Computed values

When trigonal BePbSnSe3 (space group P3m1) is calculated with GGA-PBEsol, the lowest optical phonon at the zone centre (negative if imaginary) is 18.26 cm⁻¹.

When trigonal WMoCGe (space group P3m1) is calculated with r²SCAN, the volume is 12.9 Å³/atom.

When tetragonal AlGaP2 (space group P-4m2) is calculated with GGA-PBEsol, the shear modulus (Hill average) is 49.19 GPa, the Young's modulus (Hill average) is 123.9 GPa, the elastic constant C11 is 160.8 GPa, the elastic constant C12 is 33.43 GPa and the elastic constant C13 is 63.12 GPa.

We ran HSEsol on LiZn2AlTe4 (space group I-4) and found that its volume is 28.3 Å³/atom.

We ran GGA-PBE on hexagonal HoAuGe (space group P63mc) and found that its density is 11.48 g/cm³, its energy above competing phases is -77 meV/atom and its states at Fermi level is 0.14 per eV per atom.

When trigonal MgGeN2 (space group P3m1) is calculated with GGA-PBEsol (remark: without LO-TO splitting), the highest zone-center phonon is 822 cm-1.

When Co4OBr6 (space group F-43m) is calculated with r²SCAN+U, the formation energy is -0.69 eV/atom.

We ran rev-vdW-DF2 on monoclinic Ge2TeSe (space group Cm) and found that its magnetic moment is 0.00 μB/atom.

When triclinic Hf3Ta2O11 (space group P-1) is calculated with r²SCAN, the magnetic moment is 0.00 μB/atom.

When A15 Mo3Ir is calculated with GGA-PBEsol, the magnetic moment is 0.00 μB/atom.

We ran r²SCAN on Na2LiBaH5 (space group I4/mcm) and found that its volume is 13.9 Å³/atom.

We ran LDA on orthorhombic CuAl2 (space group Cmcm) and found that its volume is 13.8 Å³/atom. Experiment gives CuAl2 (I4/mcm) a volume of 14.96 Å³/atom (diffraction).

We ran GGA-PBE on monoclinic AlIn3P2As2 (space group Pm) and found that its energy of mixing from In2PAs and Al2PAs in the R3m structure is 25.04 meV/atom.

When alpha-GeTe (space group R3m) is calculated with GGA-PBEsol, the bulk modulus is 44 GPa. In the lab, GeTe (R3m) shows a bulk modulus of 36.7 GPa (resonant ultrasound spectroscopy at room temperature).

When Ca2Hg3Zn2F10 (space group P-1) is calculated with r²SCAN with independent particles and HSE06's gap, at 589 nm, the birefringence at 589 nm, if that lies below the direct gap is 0.629 and the refractive index at 589 nm, if that lies below the direct gap is 1.99.

When hexagonal Cd2SSe (space group P-6m2) (+2.4% biaxial strain in the (0001) plane, other dimensions held) is calculated with PBEsol+D3(BJ) (remark: doubtful: the gap is so narrow that the bands may be crossed or inverted), the theoretical smallest direct gap is 0.140 eV.